Simulation summary

At the r2SCAN level, ScC8N (space group #51) shows a V/N of 11.1 Å3/atom.
According to LDA, SrBi (space group #221) has a V/N of 32.6 Å3/atom.
Measurements on unstrained KLaS2 (R-3m) find a volume of 28.79 Å³/atom (300 K, diffraction). At the PBEsol+D3(BJ) level, KLaS2 (space group R-3m) (+3% biaxial strain in the (0001) plane) shows a V/N of 27.7 Å3/atom.
In experiments on ScN (Fm-3m), the volume is 11.46 Å³/atom (diffraction). According to PET-OMAD-S (machine-learned potential), rock-salt ScN (space group #225) has a V/N of 11.1 Å3/atom.